Simulation summary

compound & symmetry & system & experimental value & functional & remark & result \\
\hline
dicalcium silicate & P2$_{1}$/c & - & refractive index 1.715 (β (larnite), at 589 nm), size of the birefringence 0.023 (larnite, at 589 nm) & r2SCAN shifted to the HSE06 gap & - & long-wavelength index of refraction 1.67; ε$_{inf}$ 2.79; n at 589 nm 1.69; long-wavelength Δn 0.016; birefringence Δn at 589 nm 0.016; Abbe number (ν$_{d}$) 61 \\
LaPdSiN & P4/nmm & - & - & r2SCAN meta-GGA & - & number of 3p electrons per silicon atom in filled states 2.3; normalized first moment of the occupied Si 3p projected density of states about E$_{F}$ -4.19 eV; number of 2p electrons per nitrogen atom in filled states 4.1; normalized first moment of the occupied N 2p projected density of states about E$_{F}$ -4.01 eV \\
Cs$_{2}$MnNp$_{2}$S$_{6}$ & C2/m & - & - & r2SCAN+rVV10 & - & absolute value of the spin moment μ$_{S}$ at the Mn site (SOC included) 4.40 μB; absolute value of the spin moment μ$_{S}$ at the Np site (SOC included) 2.75 μB \\
La$_{3}$Fe$_{3}$Ga & Cmcm & - & - & r2SCAN meta-GGA & - & average Bader volume per La atom 25.1 Å3; average Bader volume per Fe atom 20.6 Å3; average Bader volume per Ga atom 23.8 Å3 \\
Cs$_{4}$Ag$_{2}$TaNbSe$_{8}$ & F222 & - & - & GGA-PBEsol & - & electron effective mass m* 2.73 m_0 \\
RhAl$_{3}$ & C2/c & - & - & N12 & - & density of states within about 0.2 eV of the Fermi energy 0.404 states/eV per atom \\
SrMgAuGe$_{2}$ & I-4m2 & - & - & r2SCAN meta-GGA & - & imaginary part of the interband dielectric function at 3 eV 13; imaginary part of the interband dielectric function at 5 eV 7.3 \\
La$_{6}$Al$_{2}$GeS$_{14}$ & P3 & at T = 300 K & - & r2SCAN meta-GGA & - & lattice heat conductivity 1.6 W m-1 K-1; isotopically pure κ$_{ph}$ 1.6 W m-1 K-1; lattice thermal conductivity κ$_{L}$ for 100 nm grains 1.1 W m-1 K-1; lattice thermal diffusivity 0.97 mm²/s; C$_{V}$ 1.59 MJ/(m³ K); heat-capacity-weighted anharmonic linewidth (% of frequency) 2.8 \\
Na4PuO4(OH)3·2H2O & P-1 & - & - & r2SCAN and HSE06 & - & ε(0) 5.4 \\
Ca4Mg3Cu & P4/mmm & - & - & r2SCAN meta-GGA & - & bulk modulus 29 GPa \\
Rb$_{2}$CoI$_{4}$ & P2$_{1}$/m & - & volume 43.51 Å³/atom (diffraction) & r2SCAN+U+rVV10 & - & atomic volume 42.1 Å3/atom \\
CdSnSbP & I212121 & - & - & r2SCAN+rVV10 & - & number of 4d electrons per cadmium atom in filled states 10; mean energy of the filled cadmium 4d states measured from the valence band edge -8.75 eV; number of 5s electrons per tin atom in filled states 1.3; mean energy of the filled tin 5s states measured from the valence band edge -8.22 eV; number of 5p electrons per tin atom in filled states 2.3; number of 5s electrons per antimony atom in filled states 1.7 \\
beta-gallium oxide & - & tantalum replacing gallium (TaGa), on the 4i (0.34, 0, 0.19) site & - & DD-RSH-CAM & further charges may be stable & PL FWHM (300 K, hole capture, initial charge +1) 0.74 eV \\
C$_{7}$H$_{8}$Cl$_{3}$N & P2$_{1}$/c & - & - & r2SCAN+rVV10 & - & theoretical bandgap energy 3.01 eV \\
Ba$_{5}$Y$_{2}$Al$_{2}$ZrO$_{13}$ & P6$_{3}$/mmc & - & - & r2SCAN with spin–orbit coupling & - & spin splitting of the valence band 0.00 meV; spin-splitting parameter α of the valence band 0.00 eV Å; spin splitting Δ$_{CB}$ 0.00 meV; conduction band spin splitting parameter α$_{c}$ 0.00 eV Å \\
Ba$_{3}$Lu$_{4}$O$_{9}$ & R32 & sheared by +5.4% between the [11-20] and [1-100] axes & - & GGA-PBEsol & - & lowest zone-center optical phonon frequency (negative if imaginary) 16.51 cm^-1; orientationally averaged electronic relative permittivity ε$_{r}$,∞ 4.428; long-wavelength refractive index n$_{∞}$ averaged over polarisation directions 2.104 \\